[DFT-HSE06] Sc2Te3 (space group R-3m, no. 166): theoretical electronic band gap = 1.21 eV
[DFT-r2SCAN] Pd6Cu2Ag (space group Fmmm, no. 69): free-carrier plasma frequency = 5.76 eV, r.m.s. Fermi speed = 4.95 ×10⁵ m/s, λ × ρ_0 = 8.97 ×10⁻¹⁶ Ω m², min. plasma freq. = 5.33 eV, max. plasma freq. = 6.14 eV, product of bulk resistivity and mean free path (ρ_0λ) along the optimal axis = 7.79 ×10⁻¹⁶ Ω m²
[PET-OMat-S (machine-learned potential)] Mg2ZrN2 (space group P-3m1, no. 164), -2% uniaxial strain along [0001] (remark: without LO-TO splitting): ω_max(Γ) = 472 cm^-1
[DFT-r2SCAN] MnPt7Ge2Bi2 (space group I4/mmm, no. 139): shear modulus μ = 44.4 GPa, Young modulus = 120 GPa, Poisson coefficient = 0.35, mass per unit volume = 14.1 g cm⁻³, B = 133 GPa, universal anisotropy = 0.84
[DFT-r2SCAN] Ti2NbCo3 (space group Imma): product of resistivity and electron mean free path along the least favourable axis = 17.2 ×10⁻¹⁶ Ω m², transport spin polarization P_t = 5 %
[r2SCAN+rVV10] TcOI2 (space group Immm): exfoliation energy normalised by in-plane area = 19.0 meV Å⁻², layer exfoliation energy (ΔE_exf) = 72 meV per atom, monolayer density of states at the Fermi level = 0.51 per eV per atom, monolayer WF = 4.92 eV, net magnetic moment of the monolayer = 0.32 μB per formula unit
[DFT-r2SCAN] CsYO2 (space group P63/mmc, no. 194): minimum yttrium–oxygen bond distance d_min = 2.33 Å, minimum cesium–oxygen bond distance d_min = 3.07 Å
[r2SCAN+rVV10] Pb5S2I6 (2L) (remark: this method failed a lab check: normal stiffness): normal stiffness K_n = 55.2 GPa/nm
[MACE-MPA-0 (machine-learned potential)] Mo5Pt4Mn (space group P4/mmm): cell volume per atom = 14.9 Å³/atom
[DFT-PBEsol] LiRu2Si (space group Fm-3m, no. 225): formation enthalpy = -0.34 eV per atom
[DFT-r2SCAN] LiTaRuSn (space group F-43m, no. 216): formation enthalpy = -0.40 eV per atom
[r2SCAN+SOC] orthorhombic LaRhO3, mobile holes (h⁺) (remark: The undoped crystal's own electrons and holes change the coefficient by 10 μV/K or more up to 10¹⁸ per cm³ at 600 K and up to 10¹⁹ at 900 K, and the second set's often at heavier doping and lower temperature too. Those values, of which some even have their sign reversed, hang on the gap, and on giving electrons and holes the same relaxation time. r2SCAN usually makes a gap too narrow. HSE06 gives these bands a gap of 2.12 eV): thermopower S with 1e+18 carriers/cm³ at 900 K = -187 uV/K, thermopower S with 1e+19 carriers/cm³ at 900 K = 224 uV/K, thermopower S with 1e+20 carriers/cm³ at 900 K = 396 uV/K, thermopower S with 1e+21 carriers/cm³ at 900 K = 218 uV/K
[r2SCAN+rVV10] CaMnC (space group P4/nmm, no. 129) (remark: metallic, and in good metals electrons carry most of the heat): ratio of bulk modulus to shear modulus = 1.60, compressional wave velocity = 6.00 km s⁻¹, transverse acoustic velocity = 3.50 km s⁻¹, average sound velocity = 3.89 km s⁻¹, Debye temperature θ_D = 457 K, minimum lattice thermal conductivity = 1.1 W/m-K
[r2SCAN+rVV10] KSnP (space group P63mc, no. 186): electron effective mass = 0.37 m0
[DFT-r2SCAN] wurtzite ZnSe (space group P63mc, no. 186), at 300 K: upper cut-off frequency enclosing 50% of the integrated spectral thermal conductivity κ(ω) = 48 cm^-1, upper cut-off frequency enclosing 90% of the integrated spectral thermal conductivity κ(ω) = 103 cm^-1
[DFT-PBEsol] Cu2SrSe2 (space group P-3m1, no. 164): lowest q = 0 optical phonon frequency ν_opt (minus sign if imaginary) = 40.89 cm^-1
[LAK] baddeleyite TiO2: cell volume per atom = 9.9 Å³/atom [expt.: volume = 8.68 Å³/atom (diffraction)]
[DFT-HSE06] AuIn3O6 (space group C2/m): cell volume per atom = 14.3 Å³/atom
[r2SCAN+rVV10] Na3Nd3ZrSe8 (space group R-3m, no. 166) (remark: 4f levels left out): energy above hull (E_hull) = 26 meV per atom, mass per unit volume = 4.89 g cm⁻³
[HSE06+SOC] Bi2Cu2O2TeS (space group P4mm, no. 99), conduction-band electrons: peak τ-scaled power factor σS²/τ at 300 K = 5.8 ×10¹⁰ W/(m K² s), peak τ-scaled power factor σS²/τ at 600 K = 20 ×10¹⁰ W/(m K² s), peak τ-scaled power factor σS²/τ at 900 K = 37 ×10¹⁰ W/(m K² s)
[DFT-HSE06] AgGa2S3Br (space group Cm, no. 8), on the lattice of AgGa2S3I: theoretical direct band gap = 2.443 eV
[DFT-r2SCAN] Y4Mo2Al3C3 (space group C2/c, no. 15): PDOS(E_F) of yttrium 4d orbitals per eV per atom of Y = 0.50, PDOS(E_F) of molybdenum 4d orbitals per eV per atom of Mo = 0.89, PDOS(E_F) of aluminum 3p orbitals per eV per atom of Al = 0.27, PDOS(E_F) of carbon 2p orbitals per eV per atom of C = 0.18
[DFT-HSE06] ordered Sc0.5Al0.5N (space group Pmc21, no. 26): theoretical electronic band gap = 4.26 eV
[DFT-r2SCAN] Mg2AlCr3S8 (space group R-3m, no. 166): effective mass of conduction electrons within the a–b plane = 0.93 m0, electron m* (∥ c) = 13 m0